Simulation summary

Task: estimate the DD-r²SCANH result for Rb$_{3}$PSe$_{4}$ (I$\bar{4}$3m, No. 217).
Answer: theoretical minimum vertical band gap 3.951 eV

Task: estimate the HSE06 result for β′-molybdenum(VI) oxide (P2$_{1}$/c, No. 14) (+2% (001) biaxial strain, out-of-plane dimension fixed).
Answer: theoretical minimum vertical band gap 2.310 eV
Experimentally, MoO3 (orthorhombic alpha-MoO3, Pnma) has a smallest direct gap of 3.2 eV (nanostructure, diffuse reflectance spectroscopy).

Task: estimate the r2SCAN result for PbSiO$_{4}$ (C222$_{1}$, No. 20).
Answer: theoretical minimum vertical band gap 2.137 eV

Q: What does PBEsol give for cadmium gallate (P$\bar{4}$2m, No. 111)?
A: The theoretical minimum vertical band gap is 1.443 eV.
When CdGa2O4 (Fd-3m) is measured, the band gap is 3.5 eV (powder, diffuse reflectance).

Task: estimate the DD-r²SCANH+SOC result for BaLuO$_{6}$I (P312, No. 149) (+1% (0001) biaxial strain).
Answer: theoretical minimum vertical band gap 5.876 eV

Task: estimate the HSE06+D3 result for chlorogermane (Cmc2$_{1}$, No. 36) (+2% (001) biaxial strain, out-of-plane dimension fixed).
Answer: theoretical minimum vertical band gap 6.317 eV, ΔE vs. the undeformed cell 0.132 meV atom⁻¹ and half-trace of the in-plane stress tensor (compression negative) 0.250 GPa

Task: estimate the DD-RSH-CAM result for CH$_{5}$NO$_{2}$ (Pc, No. 7) (under 4 GPa pressure).
Answer: theoretical minimum vertical band gap 9.190 eV

Q: What does mBJ give for ZnPbF$_{6}$ (R$\bar{3}$, No. 148) (+3% strain applied along the [1$\bar{1}$00] axis)?
A: The theoretical minimum vertical band gap is 3.292 eV.

Task: estimate the HSE06 result for BiMoN$_{3}$ (Cmcm, No. 63) (lattice fixed to that of YMoN$_{3}$).
Answer: theoretical minimum vertical band gap 2.084 eV

Q: What does B1WC give for ordered Mg$_{0.75}$Hg$_{0.25}$Se$_{0.5}$Te$_{0.5}$ (R3m, No. 160)?
A: The theoretical minimum vertical band gap is 1.288 eV.

Task: estimate the mTASK result for Li$_{2}$TaBiO$_{6}$ (R3, No. 146).
Answer: theoretical minimum vertical band gap 2.627 eV

Q: What does WC give for the (10-10) surface of Al3As2Sb (P63mc) (10.7 Å film)?
A: The theoretical minimum vertical band gap is 0.843 eV.

Q: What does PBEsol give for strontium aluminate (Pnma, No. 62) (under 5 GPa pressure)?
A: The theoretical minimum vertical band gap is 4.528 eV.
Experimentally, SrAl2O4 (P21) at ambient pressure has a band gap of 6.5 eV.

Task: estimate the optB88-vdW result for SnGe$_{6}$Se$_{3}$Te$_{4}$ (R3m, No. 160) (+0.75% (0001) biaxial strain).
Answer: theoretical minimum vertical band gap 0.523 eV

Task: estimate the sX-LDA result for wurtzite indium arsenide (P6$_{3}$mc, No. 186) (-1.5% (0001) biaxial strain).
Answer: theoretical minimum vertical band gap 0.159 eV
Experimentally, InAs (wurtzite, P63mc) has a band gap of 0.48 eV (nanostructure, 10 K, polarized photocurrent spectroscopy).

Task: estimate the HSE06 result for an ordered InCl$_{0.6}$I$_{0.4}$(100) slab (C2/m, No. 12) (12.7 Å slab).
Answer: theoretical minimum vertical band gap 2.534 eV